Calculated properties

At the r2SCAN level, YScCu2O4 [No. 164] shows an a of 3.381 Å, a lattice parameter c of 11.35 Å, a mass per unit volume of 4.804 g/cc and a mean NN distance of 1.911 Å.
According to r²SCAN+rVV10, the (001) surface of Ba3O [No. 67] (Ba termination above 2 Ba) has an E_surf of 0.27 J/m2.
In experiments on GaN (P63mc), the quadrupole coupling is 0.0241 MHz (for N, for ¹⁴N, at 296 K, on a film). According to r2SCAN, GaN [No. 136] has a N quadrupolar coupling magnitude of 0.219 MHz and a highest nuclear quadrupole resonance frequency of nitrogen of 0.208 MHz.
According to HSE06 + SOC, holes in Zn2TiO4 [P4322] has a thermopower S with 1e+18 carriers/cm³ at 900 K of 827 μV/K, a thermopower S with 1e+19 carriers/cm³ at 900 K of 629 μV/K, a thermopower S with 1e+20 carriers/cm³ at 900 K of 430 μV/K and a thermopower S with 1e+21 carriers/cm³ at 900 K of 233 μV/K.
At the r²SCAN+U level, a randomly substituted solid solution of LaRh0.5Ti0.5O3 [No. 62] shows an alloy formation energy relative to the end members of -32.8 meV atom⁻¹, a regular-solution interaction parameter of -0.656 eV per shared site, a net spin magnetic moment per atom of 0.00 μ_B/atom, a mass per unit volume of 6.81 g/cc and a unit-cell volume increase over the Vegard value of 1.7 %.
At the r²SCAN+rVV10 level, La3AsSe6 [Cmc21] shows an energy offset between the first and second valence bands of 0.22 eV.
At the r2SCAN level, Ga2SiSe [No. 122] shows an E_form of -0.31 eV/atom.
According to PBEsol, gamma-FeSi2 (biaxially strained by -0.5% in the (111) plane) has a lowest optical-branch frequency at the BZ center (negative for an imaginary mode) of 310.2 cm⁻¹.
At the r²SCAN+U shifted to the HSE06 gap level, K2MgNiF6 [No. 123] shows a lowest photon energy with direct absorption coefficient α_dir ≥ 1 μm⁻¹ of 6.83 eV, a computed onset energy in excess of the band gap Eg of 0.45 eV, a lowest photon energy with direct absorption coefficient α_dir ≥ 10 μm⁻¹ of 6.90 eV, a direct optical absorption coefficient α at λ = 589 nm of 0.00 per μm and an ideal solar cell efficiency for a 0.5 μm thick absorber with direct absorption only of 0.0 %.
According to r2SCAN, TbAuIn [P-62m] has an EFG Vzz (In) of -6.47 ×10²¹ V/m², a η of the EFG at In of 0.42, an In quadrupolar coupling magnitude of 121 MHz and a highest nuclear quadrupole resonance frequency of indium of 19.8 MHz.
According to r²SCAN+rVV10, Ba2MnS3 [Cmcm] has a distance to the convex hull of 92 meV atom⁻¹, an E_coh of 4.81 eV/atom and a mass per unit volume of 4.04 g/cc.
According to HSE06, Na2Ag3F8 [No. 2] has a computed minimum direct energy gap of 2.78 eV.
According to r²SCAN+U+rVV10, MnGeI4 [No. 12] has an effective mass of electrons in the layer plane of 0.33 m0, a me* (DOS) of 0.61 m0, an effective density of states for electrons at T = 300 K of 1.2e+19 cm^-3, a gap to the next-higher conduction band in the same spin channel of 0.10 eV, a hole eff. mass of 0.93 m0 and an in-plane effective mass of holes of 0.81 m0.
At the r2SCAN level, Fe2HfSn [No. 225] shows an occupation n_3d per Fe atom of 6.9, an occupied Fe 3d band centre relative to EF of -1.88 eV, an occupation n_5d per Hf atom of 3.4, an occupied Hf 5d band centre relative to EF of -2.25 eV, an occupation n_5s per Sn atom of 1.3 and an occupied Sn 5s band centre relative to EF of -8.64 eV.
At the r²SCAN+rVV10 level, In4Sb3Se [No. 121] shows a reflectance at 450 nm of 41 %, a reflectance at 550 nm of 38 %, a reflectance at 633 nm of 33 % and a reflectance at 650 nm of 32 %.
At the r²SCAN+U level, CoPdTeO6 [No. 163] (absolute temperature 300 K) shows a 100 × F_cubic/F_harmonic at classical thermal displacements of 12, a % of heat-carrying phonon scattering from 4ph processes of 5 and a percentage of κ_lat carried by phonon coherences of 2.
According to r2SCAN, Ca2Pd2ZnAl [No. 72] has an elastic constant C44 of 28.0 GPa, an elastic constant C55 of 23.2 GPa and an elastic constant C66 of 30.1 GPa.
At the r²SCAN+rVV10 level, PbMo3Te3 [No. 74] shows a total magnetic moment per atom of 0.00 μ_B/atom.
At the r2SCAN level, Hf2CrAl3 [No. 194] shows an average Bader volume of Hf of 17.3 Å3, an average Bader volume of Cr of 17.9 Å3 and an average Bader volume of Al of 16.8 Å3.
According to HSE06, LiAgMgBr4 [No. 74] has a computed energy band gap of 4.13 eV.
At the HSE06 level, NaHoCl4 [P-1] (remark: 4f levels left out) shows a computed minimum direct energy gap of 6.00 eV.
According to r²SCAN+rVV10, MnHfSe4 [No. 10] (absolute temperature 300 K) has a median mean free path of heat carriers of 57 nm, a median group velocity of heat-carrying phonons of 2.0 km/s and a κ-weighted median phonon relaxation time of 24 ps.
According to r2SCAN, Ni5GaS [No. 123] has an E_form of -0.29 eV/atom.
According to LDA, HfZrMn3Ge4 [Fmm2] has a computed energy band gap of 0.00 eV.